Simulation summary

Measurements on CO2 (Pa-3) find a volume of 14.82 Å³/atom (150 K, diffraction). CO<sub>2</sub>-III was studied in rev-vdW-DF2, where its volume equals 14.8 Å3/atom. La2Au3Zn6 (space group P-62m) was studied in DFT-r2SCAN, where its density of states at the Fermi level with spin-orbit coupling equals 0.43 per eV per atom.